First-principles data

According to r2SCAN+rVV10, hexagonal BaZrSe3 has an atomic volume of 28.4 Å3/atom.

At the LDA level, Ge7Si in P-4m2, no. 115 ([100] axis strained uniaxially by +1%) shows an atomic volume of 22.3 Å3/atom.

At the HSE06 level, LaSbS4 in I41/a, no. 88 shows an atomic volume of 25.1 Å3/atom.

At the r2SCAN level, Y2Pt8Sb in Amm2, no. 38 shows an atomic volume of 19.2 Å3/atom.

At the r2SCAN level, ScHfNi2Sn2 in P3m1 shows an atomic volume of 18.2 Å3/atom.

According to r2SCAN, Fe3Ni12Ru in P4/mmm, no. 123 has an atomic volume of 11.1 Å3/atom.

At the PET-OMat-S (machine-learned potential) level, LuSc3GaN5 in R3m shows an atomic volume of 11.6 Å3/atom.

In experiments on RbCN5O2 (Cc), the volume is 14.79 Å³/atom (100 K, diffraction). According to r2SCAN, RbCN5O2 in Cc, no. 9 has an atomic volume of 15.0 Å3/atom.

According to r2SCAN, CuInBr4 in I-4 has an atomic volume of 31.7 Å3/atom.

According to r2SCAN, Ti6Pt7Ga16 in Fm-3m, no. 225 has an atomic volume of 15.8 Å3/atom.

At the r2SCAN level, Na3AgSn2O6 in C2/m, no. 12 shows an atomic volume of 12.4 Å3/atom.

At the PET-MAD-S 1.6 (machine-learned potential) level, Ga5P3As2 in C2, no. 5 shows an atomic volume of 21.2 Å3/atom.

Measurements on TlReO4 (P21/c) find a volume of 18.22 Å³/atom (diffraction). According to r2SCAN, monoclinic TlReO4 has an atomic volume of 18.1 Å3/atom.

According to PBEsol, Pb3GeTeSSe2 in C2/m has an atomic volume of 27.0 Å3/atom.

At the r2SCAN level, B2Al2NP3 in P3m1, no. 156 shows an atomic volume of 13.5 Å3/atom.

According to r2SCAN, GdPtGe2 in Immm, no. 71 has an atomic volume of 19.6 Å3/atom.